Computed values

## YN (100) on top of Si (100)
r²SCAN+rVV10 results
interfacial work of separation: 1.36 J m⁻²
smallest cross-interface atomic separation: 1.82 angstrom
interfacial dipole shift: -2.30 eV

## CaBe2As2 [P-3m1]
HSE06 results
calculated band gap: 1.26 eV

## Ru₂RhAl₃ [P4/mmm, tetragonal]
r2SCAN results
imaginary part of the dielectric constant due to interband transitions at 3 eV: 9.9
imaginary part of the dielectric constant due to interband transitions at 5 eV: 5.6

## NiRhPt₂ [P4/mmm, tetragonal]
r2SCAN results
fractional change in magnetic moment per fractional change in volume: 1.89
bulk modulus: 241 GPa

## K3SnIrCl8 [Pmn21]
r²SCAN+rVV10 results
m_h* (∥ a): 17 m_e

## Al₂SeF₄ [P2/m, monoclinic]
r²SCAN+rVV10 results
density ρ: 3.33 g/cm³
signed distance to the hull of all other phases (positive above): 45 meV/atom
cohesion energy: 5.13 eV per atom

## C₈H₅ClN₄ [P1̄, triclinic]
HSE06+BSE results
exciton binding energy (lowest direct state): 1.980 eV

## TiTa5Nb4 [P4/mmm]
r2SCAN results
ρλ along the worst axis: 13.5 ×10⁻¹⁶ Ω m²

## Mn₃FePt₂Ni₆ [Pmm2, orthorhombic]
HSE06 results
net spin moment: 1.65 Bohr magnetons per atom

## MgZn₂Te₃ [Cc, monoclinic]
r²SCAN+rVV10 results
rms displacement of Te along the a axis at 298 K: 0.114 angstrom
root-mean-square displacement of tellurium atoms along b at 298 K: 0.113 angstrom
Te c-axis RMS displacement at 298 K: 0.117 angstrom

## InGeTe [R3̄m, rhombohedral], Pb incorporated on the In sublattice, site fraction 1/8
MACE-MPA-0+D3(BJ) (machine-learned potential) results
substitution energy E_sub: 0.61 eV

## SrNi₂As₂ [I4/mmm, tetragonal], +3% (100) biaxial strain
HSE12s results
average volume per atom: 18.3 Å3/atom

## LiTlRuBr₆ [P312, trigonal]
r²SCAN+rVV10 results
V_zz(Li): 0.016 ×10²¹ V/m²
(V_xx − V_yy)/V_zz at the Li site: 0.00
abs(C_Q) for Li: 0.016 MHz
highest nuclear quadrupole resonance frequency of lithium: 0.008 MHz
V_zz(Tl): -4.06 ×10²¹ V/m²
(V_xx − V_yy)/V_zz at the Tl site: 0.00

## ThPtAl [P-62m]
r2SCAN results
volume-normalized absorption cross section of a small nanosphere in water (400–700 nm): 15 μm²/μm³
volume-normalized absorption cross section of a small nanosphere in water (700–1350 nm): 3.9 μm²/μm³

## Y6P2TeSe3 [C2/m], (11-2) surface, ending in Y6P2TeSe3 over Y6P2TeSe3
r2SCAN results
vacuum work function: 2.66 eV

## Be(0001) on B-ended VB2(0001) (aluminium diboride structure)
r²SCAN+rVV10 results
interfacial work of separation: 3.06 J m⁻²
work of adhesion (limited to the metal's work of cohesion): 3.06 J m⁻²
equilibrium wetting angle θ_eq: 58 deg
interfacial distance: 1.54 angstrom

## CaNbF₇ [P2₁/m, monoclinic], electron transport
r²SCAN + SOC results
remark: The electrons are so heavy that they may hop rather than move in bands, which the calculation assumes
maximum power factor divided by relaxation time at 300 K: 6.7 ×10¹⁰ W/(m K² s)
maximum power factor divided by relaxation time at 600 K: 5.4 ×10¹⁰ W/(m K² s)
maximum power factor divided by relaxation time at 900 K: 4.1 ×10¹⁰ W/(m K² s)

## Fe₂SiO₄ olivine
r²SCAN+U results
net spin moment: 0.00 Bohr magnetons per atom

## Na2V(CO3)(PO4) [P21]
r²SCAN+U results
valence band edge splitting ΔE_v between spin channels: 1.76 eV
opposite-spin conduction band edge above the CBM: 1.24 eV

## body-centered cubic Sn, NSP calculation
r2SCAN results
average volume per atom: 26.8 Å3/atom
measured: Sn (I41/amd): volume = 27.06 Å³/atom (298 K, diffraction)

## Sr₀.₅Pb₀.₅SnO₃/Ba₀.₅Pb₀.₅SnO₃ heterojunction (substrate: KTaO₃(001))
a dielectric-dependent hybrid + SOC results
ΔE_v (Sr₀.₅Pb₀.₅SnO₃ relative to Ba₀.₅Pb₀.₅SnO₃): 0.371 eV
calculated band gap E_g of Sr₀.₅Pb₀.₅SnO₃: 3.373 eV
calculated band gap E_g of Ba₀.₅Pb₀.₅SnO₃: 3.159 eV

## TlCu2ZrCl8 [P-1]
r²SCAN+rVV10 shifted to the HSE06 gap results
calculated offset of the absorption onset above the band gap: 0.07 eV
optical absorption edge at 10 μm⁻¹ (direct transitions only): 1.06 eV
α_dir(589 nm): 1.4 per μm
ideal PCE at 0.5 μm absorber thickness (direct transitions only): 23.5 %

## K₂Li₃FeO₄ [P2₁/c, monoclinic], T = 300 K
r²SCAN+U results
κ_L along a in a single 100 nm grain: 1.8 W m⁻¹ K⁻¹
intragranular κ_lat along the b axis (grain size 100 nm): 1.5 W m⁻¹ K⁻¹
intragranular κ_lat along the c axis (grain size 100 nm): 1.6 W m⁻¹ K⁻¹

## NaSmSe₂ [R3̄m, rhombohedral], Se self-interstitial
r²SCAN+rVV10 with HSE06 band edges results
remark: further charges may be stable
zero-phonon line for electron capture in charge state +2: 2.11 eV
Franck–Condon relaxation energy on electron trapping by the +2 charge state: 1.14 eV
average phonon energy ⟨ħω⟩ for electron trapping at a defect of charge +2: 16 meV
lower bound to the Huang-Rhys S factor for electron capture at a centre in charge state +2: 72.3
classical barrier for nonradiative electron capture in the +2 charge state: 0.20 eV
peak emission energy E_em for electron capture at charge +2 (if radiative): 0.97 eV

## Sr₄CaAg [P4/mmm, tetragonal]
r2SCAN results
cohesion energy: 2.09 eV per atom
density ρ: 3.10 g/cm³

## HgInBr [P4/nmm, tetragonal]
r²SCAN+rVV10 results
intraband plasma frequency: 2.94 eV
square root of the mean-square Fermi velocity: 9.77 ×10⁵ m/s
electrical resistivity times electron MFP: 59.2 ×10⁻¹⁶ Ω m²
lowest Drude plasma frequency: 0.39 eV
largest principal value of ω_p: 3.59 eV
product of bulk resistivity and mean free path (ρ_0λ) along the optimal axis: 39.9 ×10⁻¹⁶ Ω m²

## KLi₂(OH)₃ [P2₁/m, monoclinic]
HSE06 results
calculated band gap: 6.62 eV

## Sr₂Zn₂Sb₂O [P6₃/mmc, hexagonal], T = 300 K
r2SCAN results
upper cut-off frequency enclosing 50% of the integrated spectral thermal conductivity κ(ω) for 100 nm grains: 65 cm⁻¹
upper cut-off frequency enclosing 90% of the integrated spectral thermal conductivity κ(ω) for 100 nm grains: 123 cm⁻¹

## VOF₂ [P1, triclinic]
r²SCAN+U results
magnetization: 0.078 T

## BaAl(BO₃)F₂ [P6₃/m, hexagonal]
r²SCAN + SOC results
valence-band spin splitting: 0.00 meV
coefficient α of the SOC-induced valence-band spin splitting: 0.00 eV Å
CB spin splitting: 0.00 meV
coefficient α of the linear-in-k spin splitting in the conduction band: 0.00 eV Å

## Cd₂ZnTe₂Se [Cmc2₁, orthorhombic], holes in the valence band
HSE06 + SOC results
maximum power factor divided by relaxation time at 300 K with a Seebeck coefficient magnitude of at least 100 μV/K: 4.4 ×10¹⁰ W/(m K² s)

## Mg₂MoSe₃ [P1̄, triclinic]
r²SCAN+rVV10 results
average volume per atom: 20.9 Å3/atom